DFT results

BSe, nanosheet, two layers, parallel, Se over Se; HISS; computed smallest direct gap 4.537 eV
AlB2N3 [P3m1], at 2.5 GPa; HSE06; computed smallest direct gap 5.721 eV
SrCaOTe [P63mc]; HISS; computed smallest direct gap 2.554 eV; hole mass (harmonic mean over directions) 0.656 m_e; shear modulus (Hill average) 19.29 GPa; Young's modulus (Hill average) 50.40 GPa; elastic constant C11 60.65 GPa; elastic constant C12 31.92 GPa
chalcostibite CuSbS2 [Pnma], -2.4% biaxial strain in the (001) plane; WC; computed smallest direct gap 1.103 eV [experiment: unstrained CuSbS2 (Pnma): smallest direct gap 1.6 eV (300 K, optical absorption)]
CsTlCu₂Cl₄ [I222, orthorhombic]; HSE06 (remark: doubtful: it relaxed to a cell whose proportions differ from the given one's by over 8%); computed smallest direct gap 4.364 eV
ordered SrAuAs₀.₇₅P₀.₂₅ [Imm2, orthorhombic], -0.5% biaxial strain in the (001) plane; HSE06; computed smallest direct gap 0.802 eV; energy relative to the unstrained cell 0.280 meV/atom; mean in-plane stress, positive in tension -0.345 GPa
C₅H₈BrIN₂OTe [P-1, triclinic]; HSE06+D3(BJ); computed smallest direct gap 2.901 eV; shear modulus (Hill average) 6.06 GPa; Young's modulus (Hill average) 15.85 GPa; Poisson's ratio (Hill average) 0.308
NaCaTeI [R3m, rhombohedral]; r²SCAN; computed smallest direct gap 3.286 eV
ordered BiSbS₀.₅Se₀.₅Te₂ [Cm, monoclinic], +1% uniaxial strain along [001]; rVV10; computed smallest direct gap 0.227 eV
MgPb₂Se₃ [P-3m1, trigonal], +2.4% biaxial strain in the (0001) plane; B3LYP; computed smallest direct gap 1.436 eV
In5Ga3Se8 [P3m1], +2% uniaxial strain along [11-20], other dimensions held; HSE06@PBE; computed smallest direct gap 0.929 eV
HfSSe [P3m1]; HISS; computed smallest direct gap 1.875 eV
PbMgSeTe [Pmn2₁, orthorhombic]; LC-ωPBE; computed smallest direct gap 6.262 eV
MgCdZnSe₃ [Imm2, orthorhombic]; HSE06; computed smallest direct gap 2.382 eV
ordered In₀.₇₅Ga₀.₂₅P₀.₅As₀.₅ [Amm2, orthorhombic], +3.38% shear strain between [100] and [010]; RS-DDH; computed smallest direct gap 0.562 eV
Ga₂AlB₂P₅ [R3m, rhombohedral], +2% uniaxial strain along [0001], other dimensions held; GGA-PBEsol; computed smallest direct gap 0.784 eV
wurtzite CdSe, -1.5% uniaxial strain along [11-20]; TPSSh; computed smallest direct gap 1.356 eV [experiment: unstrained CdSe (hexagonal, P63mc): band gap 1.74 eV]
Ba₂ZnAsBi [P2₁/m, monoclinic], -3% biaxial strain in the (010) plane; mBEEF; computed smallest direct gap 0.448 eV
ScOI [C2/m, monoclinic]; HSE06+D3(BJ); computed smallest direct gap 3.322 eV; hole mass (harmonic mean over directions) 0.677 m_e
SnZrO₃ [Amm2, orthorhombic]; HSE06; computed smallest direct gap 3.430 eV; hole mass (harmonic mean over directions) 0.548 m_e
NaBaZnSb [F-43m, cubic], on the lattice of NaBaHgSb; HSE06; computed smallest direct gap 1.192 eV; shear modulus (Hill average) 10.56 GPa; Young's modulus (Hill average) 27.31 GPa; elastic constant C11 40.42 GPa; elastic constant C12 12.79 GPa; elastic constant C44 8.81 GPa
MgZn₂O₃ [P-3m1, trigonal]; WC; computed smallest direct gap 1.559 eV [experiment: MgZn2O3 (alloy, P63mc): band gap 3.99 eV (film, optical transmission)]
ordered In₀.₅Ga₀.₂₅Al₀.₂₅P [Amm2, orthorhombic]; HISS+SOC; computed smallest direct gap 2.293 eV
Na2TlInBr4 [P2/m], +3% uniaxial strain along [100]; HSE06; computed smallest direct gap 3.369 eV; energy relative to the unstrained cell 1.414 meV/atom; uniaxial stress, positive in tension 0.472 GPa
SnSi₅ [C222, orthorhombic]; HSE06; computed smallest direct gap 1.008 eV
MgPbHg6Se8 [Pm]; LDA (remark: doubtful: the gap is so narrow that the bands may be crossed or inverted); computed smallest direct gap 0.464 eV
CI₃F [Pnma, orthorhombic], on the lattice of CBr3F; PBEsol0; computed smallest direct gap 3.254 eV
AgGa₃As₂Se₂ [P-4m2, tetragonal], +1.2% biaxial strain in the (110) plane; HSE06; computed smallest direct gap 0.824 eV; energy relative to the unstrained cell 1.864 meV/atom; mean in-plane stress, positive in tension 1.019 GPa
Li₃CuCl₄ [R3m, rhombohedral]; WC; computed smallest direct gap 1.769 eV
La₂Hf₂O₇ pyrochlore; HSE06; computed smallest direct gap 5.986 eV
Ba₃AsBr₃ [Pm-3m, cubic]; DD-r²SCANH; computed smallest direct gap 2.317 eV
LaTaO4 [I41/a], at 15 GPa; HSE06; computed smallest direct gap 6.375 eV